First-principles data

tetragonal NH4GaF4 [I4/mcm]; HSE; calculated minimum direct band gap: 7.85 eV; bandgap calculated with spin–orbit coupling (SOC): 7.84 eV
CrNbO4 [Pbcn]; HSE; calculated minimum direct band gap: 3.64 eV [measured: CrNbO4 (alloy, P42/mnm): band gap = 2.39 eV (UV-vis diffuse reflectance)]
monoclinic Cs2PdPu3O12 [C2/m]; HSE; calculated minimum direct band gap: 1.37 eV
Ca(BH4)2 [P42/m]; r²SCAN; calculated minimum direct band gap: 5.81 eV